Calculated properties

Cs3F9Hg2Na [P-3m1, no. 164]; DFT-HSE06; sizes of the largest moments within atomic spheres (Hg) 0.16 μB; sizes of the largest moments within atomic spheres (F) 0.12 μB
F8LaSr2 [Immm, no. 71]; DFT-HSE06; sizes of the largest moments within atomic spheres (F) 0.46 μB
2H delafossite copper(I) ferrite; DFT-HSE06; sizes of the largest moments within atomic spheres (Fe) 4.05 μB; sizes of the largest moments within atomic spheres (O) 0.26 μB [expt.: CuFeO2 (R-3m): ordered moment = 4.4 μB (for Fe, by neutron diffraction)]
KMgMnCl6 [C2/c]; DFT-HSE06; sizes of the largest moments within atomic spheres (Mn) 3.75 μB
CoLuO2 [R-3m, no. 166]; DFT-HSE06; sizes of the largest moments within atomic spheres (Co) 1.92 μB
VSb3(PO4)4 [Pm]; DFT-HSE06; sizes of the largest moments within atomic spheres (V) 1.50 μB
Br6CdMnNa2 [R3, no. 146]; DFT-HSE06; sizes of the largest moments within atomic spheres (Mn) 4.56 μB
Br5Li2Mn [Cm, no. 8]; DFT-HSE06; sizes of the largest moments within atomic spheres (Mn) 3.93 μB